{"compound": "CeCuOTe", "space_group": "#11", "method": "DFT-r2SCAN", "bulk modulus [GPa]": 72}
{"compound": "Ca3CeNp2N6", "space_group": "#12", "method": "DFT-r2SCAN", "net moment [μB/atom]": 0.00}
{"compound": "orthorhombic AISe", "method": "r2SCAN+rVV10", "nearest neighbours (In–Se) [Å]": 2.59, "nearest neighbours (Ag–Se) [Å]": 2.63}
{"compound": "alluaudite-type NaCu4(AsO4)3", "method": "DFT-r2SCAN", "mean electron mass [m_e]": 13.00}
{"compound": "Fr2Ag3I2Br3", "space_group": "#12", "method": "DFT-r2SCAN", "mean distance from the Ag site to its first shell of neighbours [Å]": 2.917}
{"compound": "Sr2MgAg3Zn4", "space_group": "#115", "method": "DFT-r2SCAN", "remark": "metallic, and in good metals electrons carry most of the heat", "bulk over shear modulus": 3.54, "longitudinal sound speed [km/s]": 3.47, "transverse sound speed [km/s]": 1.57, "mean sound speed [km/s]": 1.77, "Debye temperature [K]": 188, "minimum lattice thermal conductivity [W/(m K)]": 0.47}
{"compound": "SnB2O3F2", "space_group": "P31m", "system": "at 600 K", "method": "r2SCAN+rVV10", "frequency below which heat is carried in 100 nm grains (50%) [cm-1]": 143, "frequency below which heat is carried in 100 nm grains (90%) [cm-1]": 681}
{"compound": "GdRh5", "space_group": "#191", "method": "DFT-r2SCAN", "remark": "metallic, and in good metals electrons carry most of the heat", "bulk over shear modulus": 2.41, "longitudinal sound speed [km/s]": 5.24, "transverse sound speed [km/s]": 2.71, "mean sound speed [km/s]": 3.03, "Debye temperature [K]": 353, "minimum lattice thermal conductivity [W/(m K)]": 0.91}
{"compound": "Cu2FeAl", "space_group": "#225", "method": "DFT-r2SCAN", "remark": "not the ground state", "density of states within about 0.2 eV of the Fermi level [states/eV per atom]": 0.553, "mean Fermi velocity [10⁵ m/s]": 4.778, "spin polarisation near the Fermi level [%]": -58.46, "largest spin moment on one atom [μB]": 3.130}
{"compound": "orthorhombic lanthanum scandium oxide", "system": "under biaxial strain of -0.8% in the (001) plane", "method": "DFT-PBEsol", "lowest optical phonon at the zone centre (negative if imaginary) [cm⁻¹]": 90.28, "mean electronic relative permittivity": 5.090, "long-wavelength refractive index (mean over directions)": 2.256, "measured": "LaScO3 (Pnma): refractive index 2.15 (film, ellipsometry at 400 nm)"}
{"compound": "Ca2Pt5Ag5", "space_group": "#47", "method": "DFT-r2SCAN", "unscreened plasma energy of free electrons [eV]": 4.53, "least unscreened plasma energy over polarisations [eV]": 4.12, "plasmonic quality −ε1/ε2 at 633 nm": 0.27, "sunlight absorbed by an opaque piece [%]": 40, "daylight through a 10 nm film [%]": 24, "width of hyperbolic range [eV]": 0.00}
{"compound": "Ba3Pt4In2Ga2", "space_group": "#164", "method": "DFT-r2SCAN", "plasma frequency [eV]": 4.05, "rms Fermi velocity [×10⁵ m/s]": 5.76, "resistivity times mean free path [×10⁻¹⁶ Ω m²]": 19.0, "lowest plasma frequency [eV]": 3.26, "highest plasma frequency [eV]": 4.39, "resistivity times mean free path along best axis [×10⁻¹⁶ Ω m²]": 15.7}
{"compound": "LaPd2Si3", "space_group": "I4/mmm", "method": "DFT-r2SCAN", "states at the Fermi level [per eV per atom]": 0.47}
{"compound": "FrHg3F9", "space_group": "#191", "method": "DFT-r2SCAN", "states at the Fermi level [per eV per atom]": 0.31}
{"compound": "Tl2PbOsO6", "space_group": "#148", "method": "r2SCAN shifted to the HSE06 gap+SOC", "refractive index at long wavelengths": 3.93, "electronic permittivity": 15.4, "refractive index at 589 nm": 2.60, "birefringence at long wavelengths": 0.097, "birefringence at 589 nm": 0.144, "onset of direct absorption at 1 per μm [eV]": 0.81}
{"compound": "Rh2Ni2Mg3In", "space_group": "#69", "system": "under biaxial strain of +1.5% in the (100) plane", "method": "PET-MAD-S 1.6 (machine-learned potential)", "lowest optical phonon at the zone centre (negative if imaginary) [cm⁻¹]": 54.20}